First-principles data

Within r²SCAN, RhPSe [No. 29] (treated as non-magnetic) is found to have a volume of 16.5 Å³ per atom.
When SrSe (Fm-3m) is measured, the volume is 30.23 Å³/atom (diffraction). B1 SrSe was studied in r²SCAN, where its volume equals 30.9 Å³ per atom.
Within vdW-DF3-opt2, ScSe2S [Cmcm] is found to have a volume of 19.9 Å³ per atom.
Within PBEsol, YLuCo6B4 [P6/mmm] is found to have a volume of 10.4 Å³ per atom.
In the lab, unstrained LaMg (Pm-3m) shows a volume of 31.17 Å³/atom (diffraction). CsCl-type LaMg (+2% strain applied along the [001] axis) was studied in LDA, where its volume equals 28.9 Å³ per atom.
Experimentally, K2Te (Fm-3m) has a volume of 45.15 Å³/atom (diffraction). K2Te [Fm-3m] was studied in r²SCAN, where its volume equals 45.7 Å³ per atom.
As measured, Mg0.5Cd0.5 (Pmma) has a volume of 21.31 Å³/atom (diffraction). ordered Mg0.5Cd0.5 [No. 221] was studied in r²SCAN+rVV10, where its volume equals 20.6 Å³ per atom.
IrRb3O4 [No. 31] was studied in PBE, where its volume equals 22.2 Å³ per atom.
CuRhMo2 [No. 99] was studied in PET-OMat-S (machine-learned potential), where its volume equals 14.5 Å³ per atom.
In the lab, AlNi (Pm-3m) shows a volume of 11.96 Å³/atom (diffraction). B2 AlNi [No. 221] was studied in WC, where its volume equals 11.8 Å³ per atom.
Within PBE, HfCu2Cs2Se4 [No. 132] is found to have a volume of 29.5 Å³ per atom.
TaAcRa2O6 [No. 146] was studied in HSE06, where its volume equals 18.4 Å³ per atom.
As measured, unstrained LiO (P63/mmc) has a volume of 8.37 Å³/atom (diffraction). hexagonal LiO ((11-20) in-plane biaxial strain of +3%) was studied in PET-OMat-S (machine-learned potential), where its volume equals 8.7 Å³ per atom.
Within r²SCAN, DyNi12B6 [R-3m] is found to have a volume of 9.8 Å³ per atom.
When NiSi2 (Fm-3m) at ambient pressure is measured, the volume is 13.17 Å³/atom (diffraction). NiSi2 [Fm-3m] (at 8 GPa) was studied in LDA, where its volume equals 12.3 Å³ per atom.
PtSr2H6 [No. 139] was studied in r²SCAN, where its volume equals 12.6 Å³ per atom.
As measured, LiI (Fm-3m) has a volume of 27.00 Å³/atom (diffraction). LiI [No. 225] was studied in PBE+D3(BJ), where its volume equals 25.6 Å³ per atom.
AuAgCs2O2 [No. 12] (superlattice with a 1 + 1 repeat) was studied in PBEsol, where its volume equals 29.6 Å³ per atom.
NiBi2 [C2/m] was studied in r²SCAN, where its volume equals 24.1 Å³ per atom.
LaBa3Sb3 [No. 161] was studied in r²SCAN+rVV10, where its volume equals 38.5 Å³ per atom.
When Mg2CaSb2 (P-3m1) at ambient pressure is measured, the volume is 28.51 Å³/atom (diffraction). Mg2CaSb2 [No. 164] (P = 3 GPa) was studied in PET-OMAD-S (machine-learned potential), where its volume equals 25.9 Å³ per atom.
Within r²SCAN, GaBe2BaP3 [No. 131] is found to have a volume of 18.9 Å³ per atom.
Within PBE, KCuZrSe3 [Cmcm] is found to have a volume of 25.0 Å³ per atom.
TiTaWAl5 [P4/mmm] was studied in PBEsol, where its volume equals 15.6 Å³ per atom.
Experiment gives ScNi (Pm-3m) a volume of 15.94 Å³/atom (diffraction). Within PBE, ScNi [Pm-3m] is found to have a volume of 15.9 Å³ per atom.
Within r²SCAN+U, CoLiRb2F6 [No. 225] is found to have a volume of 13.6 Å³ per atom.
KVCl3 [P63/mmc] was studied in r²SCAN+U, where its volume equals 25.2 Å³ per atom.
Within BLYP, Hf2CN [No. 160] is found to have a volume of 15.8 Å³ per atom.
HfThO4 [No. 14] was studied in r²SCAN, where its volume equals 13.7 Å³ per atom.
Measurements on TiRu (Pm-3m) find a volume of 14.47 Å³/atom (diffraction). Within PBEsol, B2 TiRu is found to have a volume of 14.1 Å³ per atom.
PbYBa [No. 129] was studied in PBE, where its volume equals 38.8 Å³ per atom.
As measured, unstrained NiSi3P4 (I-42m) has a volume of 17.22 Å³/atom (diffraction). NiSi3P4 [I-42m] (+2% biaxial strain in the (001) plane) was studied in r²SCAN, where its volume equals 17.6 Å³ per atom.